Computed values

Fe3 Mo6 N2 Pt1 (#4) by DFT (r2SCAN) => volume 12.8 Å³ per atom
RbAuSe (Pmma) by r2SCAN+rVV10 => volume 31.1 Å³ per atom; vs lab value: RbAuSe (Cmcm): volume 31.76 Å³/atom (diffraction)
Ga1 O6 Sr2 Ta1 (#87) by SevenNet-l3i5 (machine-learned potential) => volume 12.7 Å³ per atom; vs lab value: volume 12.27 Å³/atom (298 K, diffraction)
BaHOI (P63mc) by LAK => volume 27.1 Å³ per atom
Co1 Ge2 Tm2 (#12) by DFT (r2SCAN) => volume 18.8 Å³ per atom
Mg1 Se2 Te3 Zn4 (#160), uniaxially strained by -2% along [1-100] by DFT (PBEsol) => volume 26.4 Å³ per atom
(Sc0.1In0.9)2Si2O7 (#12), substitutionally disordered alloy by DFT (r2SCAN) => volume 11.9 Å³ per atom
La2 P1 (#141) by MACE-MPA-0 (machine-learned potential) => volume 34.0 Å³ per atom
C1 La1 N2 O2 U1 (#8) by DFT (r2SCAN) => volume 16.1 Å³ per atom
Al1 As1 S1 Zn1 (#31) by r2SCANh => volume 21.2 Å³ per atom
Ge1 Rh5 V2 (#55) by DFT (r2SCAN) => volume 13.6 Å³ per atom
C3 N4 Ti5 Zr2 (#160), under biaxial strain of +1.2% in the (0001) plane by DFT (PBEsol) => volume 10.5 Å³ per atom
Al1 Hf1 Pd1 Pt1 (#216) by DFT-LDA => volume 15.8 Å³ per atom
SrCuBiAs (P4/nmm) by r2SCAN+rVV10 => volume 24.9 Å³ per atom
Al7 Co2 Mn2 (#12), under biaxial strain of -1% in the (001) plane by DFT (r2SCAN) => volume 13.4 Å³ per atom
Ag3 Cd1 (#63) by DFT (PBEsol) => volume 17.3 Å³ per atom
O12 Sc6 W1 (#148) by DFT (r2SCAN) => volume 11.3 Å³ per atom; vs lab value: volume 11.64 Å³/atom (diffraction)
Al3 Ga3 In2 S4 Te4 (#8) by PET-OMAD-S+D3(BJ) (machine-learned potential) => volume 24.8 Å³ per atom
Fe2 Ni5 Rh5 (#12) by DFT (r2SCAN) => volume 12.4 Å³ per atom
Br1 Pa2 Se4 (#46) by r2SCAN+rVV10 => volume 28.4 Å³ per atom
N3 Ru1 Sr1 (#10) by DFT (r2SCAN) => volume 14.6 Å³ per atom
Mg4 S2 Se1 Te1 (#6) by DFT (r2SCAN) => volume 26.0 Å³ per atom
Ag1 As1 Ga2 Se2 (#119) by r2SCAN+rVV10 => volume 23.9 Å³ per atom
Ag2 Cd1 Se3 Si1 Te1 (#8) by r2SCAN+rVV10 => volume 26.5 Å³ per atom